Calculated properties

In experiments on CH7N7O4 (Pc) at ambient pressure, the volume is 9.59 Å³/atom (293 K, diffraction). Within r²SCAN+D3(BJ), monoclinic CH₇N₇O₄ (Pc, monoclinic) (pressurized to 4 GPa) is found to have a volume per atom of 7.7 Å³/atom.
Within DFT-PBEsol, tetragonal Mg₅AgSn₄ (P4/mmm, tetragonal) is found to have a volume per atom of 22.2 Å³/atom.
Within DFT-r2SCAN, tetragonal La₂NiAl₁₀ (I4/mmm, tetragonal) is found to have a volume per atom of 19.6 Å³/atom.
Within DFT (LDA), MgZn2SSe2 (Imm2) is found to have a volume per atom of 22.3 Å³/atom.
monoclinic Sr₂SiF₈ (C2/m, monoclinic) (+1% uniaxial strain parallel to [001]) was studied in DFT-r2SCAN, where its volume per atom equals 14.2 Å³/atom.
Within DFT-r2SCAN, cubic ZrTaW₄ (F4̄3m, cubic) is found to have a volume per atom of 17.9 Å³/atom.
Within DFT-r2SCAN, Ti2MnNi3Sb3 (Amm2) is found to have a volume per atom of 16.3 Å³/atom.
Within DFT-r2SCAN, orthorhombic Ir₂ZnSn₂ (Immm, orthorhombic) is found to have a volume per atom of 17.7 Å³/atom.